Simulation summary

formula & symmetry & system & method & result & experiment \\
\hline
InGa₄As₄Sb & Cm, #8 & - & r²SCAN & lattice constant a 13.72 Å; lattice constant b 4.133 Å; lattice constant c 10.14 Å; density 5.413 g/cm³; mean distance to the nearest neighbour 2.487 Å; β of the conventional cell 119.6 ° & - \\
CsHoZnTe₃ & Cmcm, #63 & - & HSEsol & lattice constant a 4.350 Å; lattice constant b 16.830 Å; lattice constant c 11.496 Å & a = 4.376, b = 16.721, c = 11.582 Å (153 K, diffraction, on the paper's own axes) \\
ordered GaP₀.₆As₀.₄ & Cm, #8 & 1 GPa & GGA-PBEsol & lattice constant a 12.90 Å; lattice constant b 3.891 Å; lattice constant c 9.528 Å; density 4.717 g/cm³; mean distance to the nearest neighbour 2.362 Å; shortest distance from P to its first shell of neighbours 2.341 Å & - \\
Fe₂Co₃Ni₂ & - & thin film exposing the (100) face, film thickness ~8 Å, plane indexed on the ordered lattice & GGA-PBEsol & lattice constant a 3.504 Å; lattice constant b 5.529 Å; mean distance to the nearest neighbour 2.384 Å; height between the outermost atoms 6.842 Å & - \\
AgAlGeO₄ & I4̄, #82 & Pb incorporated on the Al sublattice (PbAl), 1 in every 5 substituted & r²SCAN & lattice constant a 5.125 Å; lattice constant c 7.936 Å; mean distance from the doped site to its 4 nearest neighbours 2.195 Å; change in volume per atom 4.072 % & - \\
Ti₂C & I4₁/amd, #141 & - & r²SCAN & lattice constant a 6.098 Å; lattice constant c 8.614 Å & - \\
CuI₃ & P1̄, #2 & - & r²SCAN & lattice constant a 6.545 Å; lattice constant b 7.054 Å; lattice constant c 7.095 Å & - \\
Fe₃Sn & P6₃/mmc, #194 & - & GGA-PBEsol & lattice constant a 5.351 Å; lattice constant c 4.254 Å; density 9.012 g/cm³; mean distance to the nearest neighbour 2.499 Å; shortest distance from Sn to its first shell of neighbours 2.679 Å; longest distance from Sn to its first shell of neighbours 2.711 Å & a = 5.46, c = 4.36 Å (D0_19, phase stable 760-900 C) \\
RbBi₂ & Fd3̄m, #227 & - & PBE+D3 & lattice constant a 9.545 Å & a = 9.601 Å (C15 Cu2Mg type) \\
Ca2RhPt3Sn4 & P-4m2 & - & r²SCAN & lattice constant a 4.430 Å; lattice constant c 11.13 Å & - \\
ZrSiS & P4/nmm, #129 & - & r²SCAN & lattice constant a 3.544 Å; lattice constant c 8.176 Å; density 4.897 g/cm³; mean distance to the nearest neighbour 2.610 Å; mean distance from S to its 5 nearest neighbours 2.710 Å & a = 3.544 Å (tetragonal), density 4.96 g/cm³ (tetragonal, calculated from X-ray cell) \\
Ta2NbN3 & Cm & - & r²SCAN & lattice constant a 7.693 Å; lattice constant b 2.941 Å; lattice constant c 5.854 Å; density 12.73 g/cm³; mean distance to the nearest neighbour 2.219 Å; β of the conventional cell 102.0 ° & - \\
TaRhNiZn & I4̄m2, #119 & Nb incorporated on the Ta sublattice (NbTa), 1 in every 8 substituted & r²SCAN & lattice constant a 3.884 Å; lattice constant c 7.254 Å; mean distance from the doped site to its 12 nearest neighbours 2.691 Å; change in volume per atom 0.062 % & - \\
Lu2Si2O7 & C2/m & Ru substituting for Si, 1 in 6 & HSE & lattice constant a 6.729 Å; lattice constant b 8.935 Å; lattice constant c 4.819 Å; mean distance from the doped site to its 4 nearest neighbours 1.862 Å; change in volume per atom 2.156 % & - \\
V₂NbGa₂ & P4/mbm, #127 & -0.8% uniaxial strain parallel to [110] & r²SCAN & lattice constant a 6.762 Å; lattice constant c 3.245 Å; density 7.482 g/cm³; mean distance to the nearest neighbour 2.499 Å; shortest distance from Nb to its first shell of neighbours 2.660 Å; longest distance from Nb to its first shell of neighbours 3.245 Å & - \\
Nb₃Co₂Cu & P3̄m1, #164 & -2% uniaxial strain parallel to [112̄0] & r²SCAN & lattice constant a 4.302 Å; lattice constant c 5.366 Å; density 9.023 g/cm³; mean distance to the nearest neighbour 2.538 Å; shortest distance from Cu to its first shell of neighbours 2.683 Å; longest distance from Cu to its first shell of neighbours 2.874 Å & - \\
TaGe2 & P3212 & Sb substituting for Ge, 1 in 18 & r²SCAN & lattice constant a 5.002 Å; lattice constant c 6.776 Å; mean distance from the doped site to its 10 nearest neighbours 2.862 Å; change in volume per atom 1.757 % & - \\
Cu3Au-type PdCu₃ & - & - & GGA-PBEsol & lattice constant a 3.654 Å & a = 3.7 Å (L1_2 (AuCu3 type), composition approximate) \\
Ru₅Ge & Cmmm, #65 & - & r²SCAN & lattice constant a 3.776 Å; lattice constant b 11.60 Å; lattice constant c 3.787 Å; density 11.57 g/cm³; mean distance to the nearest neighbour 2.609 Å; shortest distance from Ge to its first shell of neighbours 2.674 Å & - \\
Cu₆MnO₈ & I4/mmm, #139 & Bi incorporated on the Cu sublattice (BiCu), 1 in every 12 substituted & r²SCAN & lattice constant a 6.456 Å; lattice constant c 9.096 Å; mean distance from the doped site to its 4 nearest neighbours 2.167 Å; change in volume per atom 2.900 % & - \\
TaIr₃Al₂ & P4/mmm, #123 & - & r²SCAN & lattice constant a 2.914 Å; lattice constant c 10.03 Å & - \\
Ba₂IrCuAl₄ & Amm2, #38 & - & r²SCAN & lattice constant a 7.300 Å; lattice constant b 4.234 Å; lattice constant c 12.35 Å; density 5.554 g/cm³; mean distance to the nearest neighbour 2.704 Å & - \\
SrSnO₃ & P2₁/m, #11 & P incorporated on the O sublattice (PO) (site 2 of 3), 1 in every 18 substituted & HSE & lattice constant a 6.306 Å; lattice constant b 4.279 Å; lattice constant c 6.763 Å; mean distance from the doped site to its 3 nearest neighbours 2.537 Å; change in volume per atom 2.843 % & - \\
D022 NbAl₃ & - & Sn incorporated on the Al sublattice (SnAl) (site 1 of 2), 1 in every 27 substituted & r²SCAN & lattice constant a 3.853 Å; lattice constant c 8.605 Å; mean distance from the doped site to its 12 nearest neighbours 2.877 Å; change in volume per atom 1.313 % & - \\
CaLaInGa & F4̄3m, #216 & - & r²SCAN & lattice constant a 7.640 Å; density 5.415 g/cm³; mean distance to the nearest neighbour 3.308 Å; shortest distance between two atoms 3.308 Å & - \\
B₇N₃P₃As & Imm2, #44 & +1.6% uniaxial strain parallel to [001] & r²SCAN & lattice constant a 2.966 Å; lattice constant b 2.973 Å; lattice constant c 29.84 Å; density 3.604 g/cm³; mean distance to the nearest neighbour 1.797 Å; shortest distance from B to its first shell of neighbours 1.702 Å & - \\
stibnite Sb2S3 & Pnma & - & r²SCAN & lattice constant a 11.858 Å; lattice constant b 3.845 Å; lattice constant c 11.404 Å & a = 11.284, b = 3.822, c = 11.203 Å (diffraction, on the paper's own axes) \\
Hg3Se2Br2 & C2/m & - & r2SCAN+D3 & lattice constant a 17.603 Å; lattice constant b 9.382 Å; lattice constant c 9.878 Å; cell angle β 90.56 degrees & a = 17.529, b = 9.408, c = 9.775 Å (on the paper's own axes) \\
calcium ferrite-type CaAl₂O₄ & - & +1.5% equibiaxial strain in (001) & r²SCAN & lattice constant a 9.048 Å; lattice constant b 2.911 Å; lattice constant c 10.22 Å; density 3.898 g/cm³; mean distance to the nearest neighbour 1.980 Å; shortest distance from O to its first shell of neighbours 1.879 Å & CaAl2O4 (Pnma): a = 8.92, b = 2.871, c = 10.316 Å (powder, X-ray diffraction, on the paper's own axes); unstrained CaAl2O4 (P21/c): density 2.98 g/cm³ (printed as relative density) \\
MgNbCo₂ & Fm3̄m, #225 & - & GGA-PBEsol & lattice constant a 5.967 Å; density 7.349 g/cm³; mean distance to the nearest neighbour 2.584 Å; mean distance from Co to its 8 nearest neighbours 2.584 Å & - \\
Nb₂C & Pnma, #62 & - & r2SCAN+D4 & lattice constant a 10.955 Å; lattice constant b 3.088 Å; lattice constant c 4.967 Å & - \\
MgCd3SSe3 & R3m & - & HSE & lattice constant a 4.266 Å; lattice constant c 41.78 Å; density 4.771 g/cm³; mean distance to the nearest neighbour 2.588 Å; shortest distance from Mg to its first shell of neighbours 2.578 Å; longest distance from Mg to its first shell of neighbours 2.590 Å & - \\